* RbCuAmS3 (Cmcm): r2SCAN+rVV10 V/N 24.4 Å³ per atom
* Sc2MnGeC (P4/mmm): r²SCAN DOS(E_F) 0.15 per eV per atom
* Sr2BN2Cl (Pnma), (101) surface, ending in Sr over N, Cl and B, from the bulk band edges: r²SCAN surface electron affinity (EA) -0.06 eV
* InSb2S4Cl (C2/m): GGA-PBEsol cell parameter a 19.836 Å, lattice constant c 11.417 Å, crystallographic angle β 118.96 degrees [measured: a = 19.877, b = 3.852, c = 11.484 Å (293 K, X-ray diffraction, on the paper's own axes)]
* α-Ti(HAsO4)2·H2O: r2SCAN+rVV10 d_NN(H–O) 0.97 Å, d_NN(As–O) 1.67 Å, d_NN(Ti–O) 1.93 Å
* andalusite (Al2SiO5), As_Al (5-fold site), 1 in 16: DD-r2SCANH calculated widest DOS gap near the Fermi level E_F 6.136 eV, calculated gap between the highest occupied and lowest unoccupied levels 6.136 eV [measured: undoped Al2SiO5 (andalusite, Pnnm): band gap 9.2 eV (300 K, normal-incidence specular reflectance)]
* Y3Cu2 (Cmmm): r²SCAN Im ε_inter at ħω = 3 eV 7.7, Im ε_inter at ħω = 5 eV 4.6
* Pt2Co3Rh5Ni6 (Fmm2): r2SCAN+rVV10 N(E) within ~0.4 eV of E_F 1.014 states/eV per atom, spin polarization around the Fermi energy -49.95 %, maximum local spin moment 2.188 μ_B
* WRu2Ir (Cmcm), 193Ir Mössbauer spectrum: r²SCAN isomer shift at Ir nuclei with respect to a metallic Ir absorber 1.12 mm/s
* NaZnP (P4/nmm), Zn on Na's site: r2SCAN with HSE06 band edges (remark: further charges may be stable) emission bandwidth at 300 K for hole capture by a center of charge -1 0.30 eV
* Ru5ZnAl6 (Immm): r²SCAN formation energy -0.71 eV atom⁻¹
* IrZn8Ga2 (C2/m): r²SCAN DOS(E_F) 0.26 per eV per atom
* LiGaSSe (Cm): PBE0-1/3 calculated E_g (direct) 2.935 eV
* HgCd3S3Se (R3m): r²SCAN lowest optical phonon frequency at Γ (imaginary shown as negative) 21.67 cm^-1
* CsCuBr2 (P4/nmm): HSE12s calculated E_g (direct) 3.584 eV, harmonic mean of the directional hole effective masses 0.968 m₀
* Mg2ZnGa8 (P4/mmm): r²SCAN d_NN(Zn–Ga) 2.64 Å, closest Ga–Ga contact distance 2.86 Å, d_NN(Mg–Ga) 2.90 Å